First-principles data

La-Zn-Al compound La$_3$Zn$_2$Al$_7$ (space group R-3m, #166) by r2SCAN meta-GGA => mean Bader basin volume V$_{Bader}$ of La 23.4 Å^3, mean Bader basin volume V$_{Bader}$ of Zn 21.1 Å^3, mean Bader basin volume V$_{Bader}$ of Al 19.3 Å^3
V-Fe-Al compound V$_6$FeAl (space group Pm-3, #200) by r2SCAN meta-GGA => Re(ε) at 633 nm -9.3, imaginary dielectric function ε$_2$(633 nm) 31
Ru2AsP3 (space group Pm) by HSE06 hybrid DFT => high-frequency dielectric constant ε$_∞$ 15.6, index of refraction (n) 3.94, Δn 0.321, reflectance in the transparent region below the gap 0.355, α$_e$ 18.0 Å³ per formula unit
ScFeGe (space group P-62m) by r2SCAN meta-GGA => theoretical VBM–CBM gap 0.00 eV
ordered MnCo$_2$Ga$_{0.5}$Al$_{0.5}$ (space group P4/mmm, #123) by r2SCAN meta-GGA => imaginary part of the interband dielectric function at 3 eV 33, imaginary part of the interband dielectric function at 5 eV 6.6
CaZnAsF (space group P4/nmm, #129) by r2SCAN meta-GGA (remark: without LO-TO splitting) => highest Γ-point phonon frequency 314 1/cm
amorphous SiN$_{0.852}$ (2.952 g/cc) by r2SCAN+rVV10 (remark: a learned potential made the glass) => Cahill–Pohl κ$_{min}$ at room temperature 1.5 W/(m K), Cahill-Pohl minimum thermal conductivity at high temperature 2.2 W/(m K), speed of sound (longitudinal) 9.69 km s⁻¹, transverse acoustic velocity 5.56 km s⁻¹
Sb$_2$AsSe$_2$ (space group C2/m, #12) by r2SCAN+rVV10 => electron effective mass parallel to the layers 0.97 m_e, density of states effective mass for electrons 0.40 m_e, effective density of states in the conduction band at room temperature 6.3e+18 per cm³, splitting between the lowest and second-lowest conduction bands 0.68 eV, hole mass 0.37 m_e, in-plane m$_h$* 0.38 m_e
Y-Cu-Bi compound Y$_2$Cu$_2$Bi (space group P4/mbm, #127) by r2SCAN meta-GGA => shear modulus 39.3 GPa, E 100 GPa, Poisson ratio 0.28, ρ 7.77 g/cm³, bulk modulus 75.6 GPa, universal anisotropy 0.00
rubidium copper germanide RbCuGe$_2$ (space group P4$_2$/mmc, #131) by LC-ωPBE => theoretical direct band gap 5.013 eV
sodium indium iodide NaInI$_4$ (space group I-4, #82) by DFT (PBEsol) => electron effective mass 0.65 m_e
MnCuAl (space group P4/nmm) by r2SCAN meta-GGA => average partial charge on manganese by Bader partitioning -0.21 e, average partial charge on copper by Bader partitioning -0.74 e, average partial charge on aluminum by Bader partitioning 0.96 e
InAl2Sb3 (space group Cc), Sb on Al's site, site 4a at 0.0 0.42 1.0 by r2SCAN+rVV10 with HSE06 band edges => trap level E$_t$ − E$_v$ (2+/+) 0.50 eV, trap depth E$_c$ − E$_t$ (2+/+) 1.12 eV, trap level E$_t$ − E$_v$ (+/0) 0.90 eV, trap depth E$_c$ − E$_t$ (+/0) 0.72 eV, trap level E$_t$ − E$_v$ (0/−) 1.41 eV, trap depth E$_c$ − E$_t$ (0/−) 0.21 eV
brannerite UTi$_2$O$_6$(110), 10.3-Å-thick slab by DFT (PBEsol) (remark: doubtful) => WF 4.00 eV
bismuth selenide Bi$_2$Se$_3$ (space group P2$_1$/m, #11), (100) surface, 14.4-Å-thick slab by HSEsol => theoretical VBM–CBM gap 1.54 eV [measured: bulk Bi2Se3 (tetradymite, R-3m): band gap = 0.27 eV (298 K)]
CuSO$_4$ (space group Pban, #50) by HSE06 hybrid DFT => theoretical VBM–CBM gap 3.34 eV
radium calcium arsenide RaCa$_2$As$_2$ (space group P-3m1, #164) by r2SCAN+rVV10 => electric field gradient V$_{zz}$ at Ra -5.47 ×10²¹ V/m², asymmetry parameter of the electric field gradient at Ra 0.00, electric field gradient V$_{zz}$ at Ca 1.18 ×10²¹ V/m², asymmetry parameter of the electric field gradient at Ca 0.00, size of the Ca NMR quadrupolar coupling C$_Q$ 1.17 MHz, highest ν$_{NQR}$(Ca) 0.250 MHz
Ce2YRu2 (space group C2/c) by r2SCAN meta-GGA => lightness (L*) 78, a* coordinate in CIELAB color space 0.00, CIELAB b* 0.00, chroma C* 0.00
Al$_2$BiPTe$_4$ (space group P2/m, #10) by PET-OMAD-S (machine-learned potential) => compression modulus 57 GPa
LaRu2AlInB (space group P4mm) by DFT (PBEsol) => average volume per atom 17.3 Å3/atom
barium zirconium sulfide Ba$_6$ZrS$_8$ (space group Fm-3m, #225) by r2SCAN and r2SCAN+rVV10 => high-frequency dielectric constant ε$_∞$ 4.45, lattice contribution to the static dielectric constant 8.12, index of refraction (n) 2.11, Δn 0.000, reflectance in the transparent region below the gap 0.127, α$_e$ 62.6 Å³ per formula unit
TeO3 (space group R-3c), -3% biaxial strain in the (11-20) plane by MACE-MPA-0 (machine-learned potential) => average volume per atom 11.6 Å3/atom [measured: unstrained TeO3 (R-3c): volume = 11.27 Å³/atom (diffraction)]
C$_{14}$H$_{26}$MnO$_{20}$S$_2$ (space group P-1, #2) by r2SCAN+U+rVV10 shifted to the HSE06 gap => static refractive index n(0) 1.66, high-frequency dielectric constant ε$_∞$ 2.75, n(589 nm) 1.69, static electronic birefringence 0.251, birefringence value (Δn) at λ = 589 nm 0.284, Abbe number 28
LiCd2GaS4 (space group I-42m), on the lattice of LiZn2GaS4 by SG4 => theoretical direct band gap 2.306 eV
Ag$_2$TeBr$_6$ (space group R-3, #148) by r2SCAN+rVV10 => energy separation between the two highest valence bands 0.00 eV
radium lanthanum niobium oxide Ra$_2$LaNbO$_6$ (space group C2/m, #12) by r2SCAN meta-GGA => E$_f$ -3.24 eV/atom
La2Ir4AlSi3 (space group P-4m2) by r2SCAN meta-GGA => lightness (L*) 74, a* coordinate in CIELAB color space 1, CIELAB b* 2, chroma C* 2
magnesium cadmium manganese telluride MgCdMnTe$_3$ (space group P3m1, #156) by r2SCAN+rVV10 => electric field gradient V$_{zz}$ at Mg 0.038 ×10²¹ V/m², asymmetry parameter of the electric field gradient at Mg 0.35, size of the Mg NMR quadrupolar coupling C$_Q$ 0.181 MHz, highest ν$_{NQR}$(Mg) 0.053 MHz, electric field gradient V$_{zz}$ at Cd -0.129 ×10²¹ V/m², asymmetry parameter of the electric field gradient at Cd 0.87
La$_2$O(CN$_2$)$_2$ (space group C2/c, #15) by r2SCAN shifted to the HSE06 gap => lowest photon energy with direct absorption coefficient α$_{dir}$ ≥ 1 μm⁻¹ 4.77 eV, theoretical absorption onset relative to the band gap 0.23 eV, lowest photon energy with direct absorption coefficient α$_{dir}$ ≥ 10 μm⁻¹ 5.09 eV, absorption coefficient at 589 nm from direct transitions 0.00 per μm, ideal solar cell efficiency for a 0.5 μm thick absorber with direct absorption only 0.0 %
gallium nitride GaN, interstitial ruthenium, defect formation energy minimized over growth conditions by r2SCAN with HSE06 band edges => formation energy in the +4 charge state with the Fermi level at the valence band maximum 4.34 eV, formation energy in the +3 charge state with the Fermi level at the valence band maximum 4.17 eV, formation energy in the +2 charge state with the Fermi level at the valence band maximum 4.32 eV, formation energy in the +1 charge state with the Fermi level at the valence band maximum 6.73 eV, formation energy in the 0 charge state with the Fermi level at the valence band maximum 9.32 eV, formation energy in the -1 charge state with the Fermi level at the valence band maximum 12.52 eV
ReW deposited on a-ZrO$_2$ by r2SCAN with HSE06 band edges (remark: a learned potential made the glass; doubtful) => Φ$_{Bp}$ 3.753 eV
Ba6AgZn5 (space group Cmmm) by r2SCAN meta-GGA => VLT (10 nm film) 36 %, hyperbolic bandwidth 0.00 eV, average interband ε₂ between 800 and 2500 nm 20